1. VO2 (vanadium(IV) oxide) [C2/c, #15]: r2SCAN+U phonon entropy at 50 K 1.8 J/(mol K), phonon entropy at 100 K 9.3 J/(mol K), phonon entropy at 200 K 30.0 J/(mol K), phonon entropy at 298 K 49.2 J/(mol K), phonon entropy at 600 K 92.1 J/(mol K), phonon entropy at 1000 K 128.1 J/(mol K) [experimental value: VO2 (α): standard entropy = 12.32 cal/(mol K) (298 K)]
2. Si-Y-Al-O-N glass (cation ratio Si:Y:Al = 65:27:8, N/(N+O) = 0.2): r2SCAN+rVV10 (remark: a learned potential made the glass) vibrational entropy S_vib at room temperature 1.82 k_B per atom, zero-point energy 93.8 meV/atom
3. In5GaS8 [I-4, #82]: r2SCAN meta-GGA energy above the hull (EAH) 112 meV/atom, atomization energy per atom 3.40 eV per atom, Fermi-level density of states 0.25 per eV per atom, Sommerfeld constant without mass enhancement 8.1 mJ/(mol K²), D_calc 4.55 g/cm³
4. Zr3NbCN2 [Imm2, #44]: PBEsol+DMFT coefficient of the T-linear term in the electronic heat capacity 7.686 mJ/(mol K²)
5. Y4MgAg2Zn [R-3m, #166]: r2SCAN meta-GGA energy above the hull (EAH) 25 meV/atom, atomization energy per atom 3.44 eV per atom, Fermi-level density of states 0.84 per eV per atom, Sommerfeld constant without mass enhancement 15.76 mJ/(mol K²), D_calc 5.61 g/cm³
6. layered perovskite Sr2MoO4 [I4/mmm, #139]: PBEsol+DMFT coefficient of the T-linear term in the electronic heat capacity 11.998 mJ/(mol K²) [experimental value: Sommerfeld coefficient = 11.97 mJ/(mol K²) (below 10 K, by heat-pulse calorimetry, on a polycrystal)]
7. U2SeS [R-3m, #166]: r2SCAN meta-GGA energy above the hull (EAH) 4 meV/atom, atomization energy per atom 5.70 eV per atom, Fermi-level density of states 0.57 per eV per atom, Sommerfeld constant without mass enhancement 5.36 mJ/(mol K²), D_calc 10.29 g/cm³, spin-orbit-corrected formation energy per atom -1.570 eV per atom
8. Co4Pd3Ir [Immm]: PBEsol+DMFT coefficient of the T-linear term in the electronic heat capacity 164.72 mJ/(mol K²)
9. Cu3Au-type VPt3, -1% axial strain in the [111] direction: PBEsol+DMFT coefficient of the T-linear term in the electronic heat capacity 42.44 mJ/(mol K²)
10. YCoNiAs2 [P4/nmm, #129]: PBEsol+DMFT coefficient of the T-linear term in the electronic heat capacity 7.145 mJ/(mol K²)
11. Sc3RhCo2 [P4/mmm], (110) surface, 8.8 Å film: PBEsol+DMFT coefficient of the T-linear term in the electronic heat capacity 18.456 mJ/(mol K²)
12. Pd2Ni6N, thin film exposing the (111) face, thickness ≈ 8 Å, indices referred to the ordered cell: PBEsol+DMFT coefficient of the T-linear term in the electronic heat capacity 66.402 mJ/(mol K²)
13. VNbMoP3 [R3, #146], -0.8% isotropic strain within the (0001) plane: PBEsol+DMFT coefficient of the T-linear term in the electronic heat capacity 8.868 mJ/(mol K²)
14. Sc3NbN4 [P63/mmc, #194]: PET-MAD, harmonic, on a structure that the potential relaxed and DFT didn't upper-to-lower edge frequency ratio of the lowest phonon band gap (machine-learning potential, 1 if no gap) 1, EZP (ML potential) 72.8 meV/atom, harmonic lattice entropy at 298 K from ML force field phonons 118.4 J/(mol K)
15. TiZn2In [P4/mmm, #123]: r2SCAN meta-GGA energy above the hull (EAH) 0.0 meV/atom, atomization energy per atom 2.73 eV per atom, Fermi-level density of states 0.42 per eV per atom, Sommerfeld constant without mass enhancement 3.92 mJ/(mol K²), D_calc 7.39 g/cm³
16. Pb2TiS3Se3 [P3m1]: PBEsol+DMFT coefficient of the T-linear term in the electronic heat capacity 2.430 mJ/(mol K²)
17. KEuSiS4 [P21, #4]: r2SCAN meta-GGA constant-volume heat capacity (Cv, 50 K) 52.5 J/(mol K), constant-volume heat capacity (Cv, 100 K) 100.1 J/(mol K), constant-volume heat capacity (Cv, 200 K) 140.7 J/(mol K), constant-volume heat capacity (Cv, 298 K) 156.1 J/(mol K), constant-volume heat capacity (Cv, 600 K) 169.4 J/(mol K), constant-volume heat capacity (Cv, 1000 K) 172.9 J/(mol K)
18. Ca3Zn4Al7 [C2/m, #12]: r2SCAN meta-GGA energy above the hull (EAH) 47 meV/atom, atomization energy per atom 2.95 eV per atom, Fermi-level density of states 0.33 per eV per atom, Sommerfeld constant without mass enhancement 11.1 mJ/(mol K²), D_calc 3.55 g/cm³
19. LaPd3Al2 [P6/mmm, #191]: r2SCAN meta-GGA energy above the hull (EAH) 15 meV/atom, atomization energy per atom 4.80 eV per atom, Fermi-level density of states 0.50 per eV per atom, Sommerfeld constant without mass enhancement 7.02 mJ/(mol K²), D_calc 7.75 g/cm³
20. monoclinic hafnium dioxide (HfO2): r2SCAN, harmonic band-edge frequency ratio f_upper/f_lower of the first phononic bandgap calculated with r2SCAN (1 if no gap exists) 1, zero-point energy EZP from r2SCAN phonons 68.5 meV/atom, r²SCAN-calculated S_vib at 298 K 56.1 J/(mol K), r2SCAN harmonic volumetric specific heat at 298 K 2.705 MJ/(m³·K) [experimental value: standard entropy = 14.18 cal/(mol K) (monoclinic, 298 K)]
21. BSi2As [I-42d, #122]: r2SCAN meta-GGA lowest Γ-point phonon frequency excluding acoustic modes (imaginary reported as negative) 159.1 cm⁻¹, isotropically averaged linear thermal expansion coefficient (TEC) at room temperature 3.926 ×10⁻⁶ K⁻¹, Grüneisen constant γ at room temperature 0.709, Cp (300 K) 74.28 J/(mol K), S at 298.15 K 69.36 J/(mol K)
22. RbMo3S3 [P63/m, #176]: r2SCAN meta-GGA energy above the hull (EAH) 0.0 meV/atom, atomization energy per atom 4.74 eV per atom, Fermi-level density of states 0.007 per eV per atom, Sommerfeld constant without mass enhancement 0.112 mJ/(mol K²), D_calc 4.92 g/cm³
23. TiPd4Al [C2/m, #12]: r2SCAN meta-GGA energy above the hull (EAH) 47 meV/atom, atomization energy per atom 4.81 eV per atom, Fermi-level density of states 0.48 per eV per atom, Sommerfeld constant without mass enhancement 6.72 mJ/(mol K²), D_calc 9.35 g/cm³
24. Cu2MnSnTe2Se2 [C2, #5]: r2SCAN+rVV10 constant-volume heat capacity (Cv, 50 K) 82.4 J/(mol K), constant-volume heat capacity (Cv, 100 K) 145.6 J/(mol K), constant-volume heat capacity (Cv, 200 K) 182.4 J/(mol K), constant-volume heat capacity (Cv, 298 K) 192.0 J/(mol K), constant-volume heat capacity (Cv, 600 K) 197.6 J/(mol K), constant-volume heat capacity (Cv, 1000 K) 199.2 J/(mol K)
25. Ba4ONF2 [P2/m, #10]: r2SCAN meta-GGA energy above the hull (EAH) 69 meV/atom, atomization energy per atom 4.60 eV per atom, Fermi-level density of states 0.25 per eV per atom, Sommerfeld constant without mass enhancement 4.64 mJ/(mol K²), D_calc 5.84 g/cm³
26. Ba2Pt2Ga3Sn [Cm]: r2SCAN meta-GGA energy above the hull (EAH) 39 meV/atom, atomization energy per atom 4.19 eV per atom, Fermi-level density of states 0.50 per eV per atom, Sommerfeld constant without mass enhancement 9.52 mJ/(mol K²), D_calc 8.33 g/cm³, spin-orbit-corrected formation energy per atom -0.780 eV per atom
27. MnCr2Te4 [Fdd2, #43]: r2SCAN meta-GGA energy above the hull (EAH) 78 meV/atom, atomization energy per atom 3.19 eV per atom, Fermi-level density of states 0.37 per eV per atom, Sommerfeld constant without mass enhancement 6.09 mJ/(mol K²), D_calc 6.22 g/cm³, spin-orbit-corrected formation energy per atom -0.429 eV per atom
28. BNbO4 [I41/amd, #141]: r2SCAN meta-GGA S at 298.15 K 64.68 J/(mol K)
29. Ni3In in which lead replaces 2 of 6 indium atoms: r2SCAN meta-GGA relative volume change upon formation from the pure elements -13.30 %, formation enthalpy ΔHf 0.0183 eV/atom, decomposition energy (compound minus competing phases) 0.0926 eV/atom
30. La2PdAl7 [P-4m2, #115]: r2SCAN meta-GGA energy above the hull (EAH) 54 meV/atom, atomization energy per atom 4.27 eV per atom, Fermi-level density of states 0.32 per eV per atom, Sommerfeld constant without mass enhancement 7.5 mJ/(mol K²), D_calc 4.61 g/cm³
31. ScHfSi2 [Amm2, #38]: r2SCAN meta-GGA energy above the hull (EAH) 16 meV/atom, atomization energy per atom 5.78 eV per atom, Fermi-level density of states 0.37 per eV per atom, Sommerfeld constant without mass enhancement 3.48 mJ/(mol K²), D_calc 6.68 g/cm³, spin-orbit-corrected formation energy per atom -0.846 eV per atom
32. SnNb2O6 (tin niobate) [R3m, #160]: r2SCAN meta-GGA phonon entropy at 50 K 18.9 J/(mol K), phonon entropy at 100 K 55.8 J/(mol K), phonon entropy at 200 K 133.2 J/(mol K), phonon entropy at 298 K 197.1 J/(mol K), phonon entropy at 600 K 332.1 J/(mol K), phonon entropy at 1000 K 441.9 J/(mol K)